L12 Fe<sub>3</sub>Ge (+0.8% biaxial strain in the (001) plane) was studied in DFT-HSE06, where its calculated band-gap energy equals 0.0 eV.
copper disulphide (space group P-42<sub>1</sub>m) was studied in DFT-HSE06, where its calculated band-gap energy equals 0.0 eV. Measurements on CuS2 (Pa-3) find a band gap of 0 eV (a metal, no gap).
Within WC, NiAgPd<sub>2</sub>In<sub>2</sub> (space group P3m1) is found to have a calculated band-gap energy of 0.0 eV.
Within DFT-HSE06, ThSi2-type yttrium disilicide (+1.5% uniaxial strain along [100]) is found to have a calculated band-gap energy of 0.0 eV. In the lab, unstrained YSi2 (phase not stated) shows a band gap of 0 eV (metallic, no gap).